Simulation summary

hexagonal Cd2WNbN4 [P-6m2], P = 10 GPa by PBEsol → volume 11.1 Å³/atom
melilite-type Ca2MgGe2O7 by r2SCAN → volume 13.7 Å³/atom
orthorhombic Ti2Au3 [Cmcm] by EAM (force field) → volume 17.8 Å³/atom
cubic Mn2RuGe [F-43m] by r2SCAN → volume 13.5 Å³/atom
rhombohedral SrAgTeBr [R-3m] by r²SCAN+rVV10 → volume 31.2 Å³/atom
triclinic C14H12O8S4 [P-1], uniaxial [001] strain of -0.5% by rVV10 (remark: doubtful: the cell isn't fully relaxed) → volume 11.0 Å³/atom; vs experimental value: unstrained C14H12O8S4 (P-1): volume 11.43 Å³/atom (100 K, diffraction)
tetragonal K2CdZrO4 [I-4] by PBEsol → volume 18.6 Å³/atom
rhombohedral LaMg2Au2Ge2 [R-3m] by r2SCAN → volume 20.3 Å³/atom
triclinic Hf3Ti12WO32 [P1] by HSE06 → volume 10.6 Å³/atom
CdHg2Zn2Te5 [Imm2] by PET-OMAD-S (machine-learned potential) → volume 31.8 Å³/atom
Ag2AlO2 [P-3m1] by r2SCAN → volume 12.3 Å³/atom
monoclinic Ba3Ag2Al4 [C2/m] by r2SCAN → volume 30.1 Å³/atom
orthorhombic TiMoGe [Pnma], P = 7.5 GPa by r2SCAN → volume 15.2 Å³/atom
tetragonal CoMn5O4 [P4mm] by r2SCAN → volume 11.2 Å³/atom
tetragonal AuCuHgSnS4 [I-4] by r²SCAN+SOC → volume 22.6 Å³/atom
monoclinic PbGe3SSe3 [Cm], uniaxial [010] strain of -0.75% by MACE-MPA-0 (machine-learned potential) → volume 24.8 Å³/atom